First-principles data

* rock-salt lanthanum antimonide (LaSb) (space group No. 225): DFT-PBEsol average linear thermal expansion coefficient at room temperature 10.10 ×10⁻⁶ K⁻¹, mode-averaged Grüneisen parameter at room temperature 1.434, heat capacity Cp at room temperature 49.66 J/(mol K), entropy at 298.15 K 87.14 J/(mol K)
* BeZnSn2Sb4 (space group No. 82): PET-OMAD, harmonic (on a structure that the potential relaxed and DFT didn't) upper-to-lower edge frequency ratio of the lowest phonon band gap (machine-learning potential, 1 if no gap) 1.05, zero-point energy from a machine-learned potential 29.6 meV atom⁻¹, harmonic lattice entropy at 298 K from ML force field phonons 313.6 J/(mol K), harmonic phonon heat capacity at 298 K calculated with a machine-learned potential 186.4 J/(mol K)
* CsIr2Si2 (space group No. 139): r2SCAN, harmonic high-to-low edge ratio of the lowest-lying vibrational band gap at the r2SCAN level (1 if no gap opens) 1.63, r2SCAN-calculated energy of zero-point motion 36.8 meV atom⁻¹, DFT (r2SCAN) vibrational entropy at T = 298 K 173.5 J/(mol K)
* SrPt3As (space group No. 99): PET-OMAD, harmonic, on a structure that the potential relaxed and DFT didn't upper-to-lower edge frequency ratio of the lowest phonon band gap (machine-learning potential, 1 if no gap) 1.12, zero-point energy from a machine-learned potential 23.2 meV atom⁻¹, harmonic lattice entropy at 298 K from ML force field phonons 206.5 J/(mol K)
* hexagonal molybdenum phosphide (MoP): PBEsol, quasi-harmonic to first order, at constant pressure, with the electrons' part, if any molar heat capacity Cp at room temperature using the PBEsol functional 42.8 J/(mol K)
* V2Os (space group No. 139): r2SCAN+rVV10, harmonic high-to-low edge ratio of the lowest-lying vibrational band gap at the r2SCAN level (1 if no gap opens) 1.09, r2SCAN-calculated energy of zero-point motion 43.7 meV atom⁻¹, DFT (r2SCAN) vibrational entropy at T = 298 K 74.7 J/(mol K), harmonic phonon specific heat Cph at 298 K using the r2SCAN functional 66.6 J/(mol K)
* CaSi5P5F2 (space group No. 160): a learned potential, harmonic, at constant volume, on a structure that the potential relaxed and DFT didn't harmonic phonon heat capacity at 298 K calculated with a machine-learned potential 263 J/(mol K)
* rock-salt hafnium mononitride (HfN): DFT-PBEsol average linear thermal expansion coefficient at room temperature 6.104 ×10⁻⁶ K⁻¹, mode-averaged Grüneisen parameter at room temperature 1.847, heat capacity Cp at room temperature 40.08 J/(mol K), entropy at 298.15 K 44.22 J/(mol K); vs expt.: linear thermal expansion coefficient = 6.9 10⁻⁶/K (cubic B1, 273 to 1273 K), heat capacity = 39.4 J/(mol K) (298.15 K), standard entropy = 45 J/(mol K) (298 K)
* Na2Mo3As3 (space group P-6m2): a learned potential, quasi-harmonic to first order, at constant pressure, on a structure that the potential relaxed and DFT didn't Cp at room temperature (MLIP) 192.8 J/(mol K)
* rock-salt CsH (space group Fm-3m): DFT (LDA) (remark: doubtful) average linear thermal expansion coefficient at room temperature 22.66 ×10⁻⁶ K⁻¹, mode-averaged Grüneisen parameter at room temperature 0.718, heat capacity Cp at room temperature 39.24 J/(mol K), entropy at 298.15 K 70.60 J/(mol K); vs expt.: heat capacity = 40.6 J/(mol K) (298 K)
* BaPtP (space group No. 187): PBEsol, harmonic ω_upper/ω_lower for the first phonon band gap (PBEsol, 1 if none) 1.83, PBEsol zero-point energy 25.0 meV atom⁻¹, S_vib (298 K, PBEsol) 124.5 J/(mol K)
* SrGaGeH (space group P3m1): r2SCAN, harmonic DFT (r2SCAN) vibrational entropy at T = 298 K 113.6 J/(mol K), lowest wavenumber of the cell-doubling phonons calculated with r2SCAN (negative if imaginary) 69 cm^-1, highest q = 0 phonon frequency from the analytic part of the r2SCAN dynamical matrix 1200 cm^-1, first moment of the normalized r2SCAN phonon density of states 354 cm^-1, r2SCAN-calculated energy of zero-point motion 65.9 meV atom⁻¹, r²SCAN minimum phonon frequency (negative if imaginary, otherwise set to 0) 0 cm^-1
* 2H-SiGe: DFT-PBEsol lowest optical-branch frequency at the BZ center (negative for an imaginary mode) 69.71 cm^-1, average linear thermal expansion coefficient at room temperature 3.846 ×10⁻⁶ K⁻¹, linear thermal expansion coefficient perpendicular to the c axis at room temperature 3.633 ×10⁻⁶ K⁻¹, linear expansion coefficient α∥c at room temperature 4.271 ×10⁻⁶ K⁻¹, mode-averaged Grüneisen parameter at room temperature 0.554, heat capacity Cp at room temperature 43.18 J/(mol K)
* BaSrCd4As4 (space group No. 12): DFT-PBEsol average linear thermal expansion coefficient at room temperature 14.27 ×10⁻⁶ K⁻¹, mode-averaged Grüneisen parameter at room temperature 1.440, heat capacity Cp at room temperature 246.8 J/(mol K), entropy at 298.15 K 426.3 J/(mol K)
* NiAs-type titanium arsenide (TiAs): DFT-PBEsol entropy at 298.15 K 57.88 J/(mol K)
* MgZrF6 (magnesium hexafluorozirconate) (space group No. 225), temperature: 300: PET-MAD, anharmonic (SCPH), at 300 K, on a structure that the potential relaxed and DFT didn't volume at room temperature from SCPH with a machine-learned potential 15.87 Å3/atom, vibrational entropy at 300 K by SCPH in a learned potential 200.0 J/(mol K)
* Pt2AlTaO8 (space group No. 35): a learned potential, quasi-harmonic to first order, at constant pressure, on a structure that the potential relaxed and DFT didn't Cp at room temperature (MLIP) 208 J/(mol K)
* KZnAs (space group No. 194): DFT-PBEsol lowest optical-branch frequency at the BZ center (negative for an imaginary mode) 45.50 cm^-1, average linear thermal expansion coefficient at room temperature 20.72 ×10⁻⁶ K⁻¹, linear thermal expansion coefficient perpendicular to the c axis at room temperature 8.872 ×10⁻⁶ K⁻¹, linear expansion coefficient α∥c at room temperature 44.42 ×10⁻⁶ K⁻¹, mode-averaged Grüneisen parameter at room temperature 1.234, heat capacity Cp at room temperature 73.53 J/(mol K)
* Ti4CrSi3 (space group No. 140), double counting: fixed, kelvin: 600: PBEsol+DMFT at 600 K with a fixed double counting magnetic-ion character at the poorer band edge in DMFT, set to 0 if gapless or if a wide band determines the gap 0.0 %, electronic heat capacity coefficient by DMFT 14.4 mJ/(mol K²)
* pyrite iron disulphide (FeS2) (space group No. 205): PET-OMAD-S (machine-learned potential) lowest optical-branch frequency at the BZ center (negative for an imaginary mode) 199.8 cm^-1, average linear thermal expansion coefficient at room temperature 8.552 ×10⁻⁶ K⁻¹, mode-averaged Grüneisen parameter at room temperature 1.593, heat capacity Cp at room temperature 62.04 J/(mol K), entropy at 298.15 K 52.65 J/(mol K); vs expt.: linear thermal expansion coefficient = 9.25 10⁻⁶/K (283 to 338 K, precision X-ray powder diffraction), Grüneisen parameter = 1.47 (derived from expansion, compressibility and heat capacity), heat capacity = 62.17 J/(mol K) (298 K), standard entropy = 53 J/(mol K) (pyrite, 298 K)
* Cs2LiScI6 (space group No. 225): r2SCAN+rVV10, harmonic, at constant volume harmonic phonon specific heat Cph at 298 K using the r2SCAN functional 244 J/(mol K)
* altaite (lead(II) telluride) (PbTe): PET-OMAD-S (machine-learned potential) average linear thermal expansion coefficient at room temperature 25.31 ×10⁻⁶ K⁻¹, mode-averaged Grüneisen parameter at room temperature 2.518, heat capacity Cp at room temperature 52.22 J/(mol K), entropy at 298.15 K 111.02 J/(mol K); vs expt.: linear thermal expansion coefficient = 19.8 10⁻⁶/K (cubic, 300 K), Grüneisen parameter = 2.03 (rocksalt, X-ray diffraction), heat capacity = 12.08 cal/(mol K) (298 K), standard entropy = 27.6 cal/(mol K) (single crystal, 298 K)
* CaF2 (space group Fm-3m): DFT-PBEsol lowest optical-branch frequency at the BZ center (negative for an imaginary mode) 254.1 cm^-1, average linear thermal expansion coefficient at room temperature 18.50 ×10⁻⁶ K⁻¹, mode-averaged Grüneisen parameter at room temperature 1.786, heat capacity Cp at room temperature 67.59 J/(mol K), entropy at 298.15 K 69.18 J/(mol K); vs expt.: linear thermal expansion coefficient = 18.9 10⁻⁶/K (fluorite), Grüneisen parameter = 1.68 (fluorite, thermodynamic, from thermal expansion, compressibility and specific heat), heat capacity = 68.7 J/(mol K) (300 K), standard entropy = 68.5 J/(mol K) (298 K)
* LiNi2FeO4 (space group No. 139): r2SCAN+U, quasi-harmonic to first order, at constant pressure, with the electrons' part, if any r2SCAN+U isobaric heat capacity at room temperature 160.8 J/(mol K)